formula & method & unit cell volume [Å³] \\
\hline
Cu5Zn8 (gamma-brass, I-43m, 52 atoms per cell) & experiment & 693.2 \\
Zr2Ni (face-centred cubic, big-cube, Fd-3m, 96 atoms per cell) & experiment & 1847 \\
Th3Bi4 (Th3P4 type, I-43d, 28 atoms per cell) & experiment & 873.7 \\
NaCuUS3 (Cmcm, 24 atoms per cell, single crystal, single-crystal X-ray diffraction) & experiment & 515.5 \\
C9H3F5O2 (P-1, Z = 2, 100 K, diffraction) & experiment & 413.4 \\
MnGe2Pd3 (Pnma, Z = 4) & experiment & 358.8 \\
Cu2O (cuprite, Pn-3m, 6 atoms per cell) & experiment & 77.67 \\
GdFe4Cu3O12 (Im-3, 40 atoms per cell, 100 K, diffraction) & experiment & 400.5 \\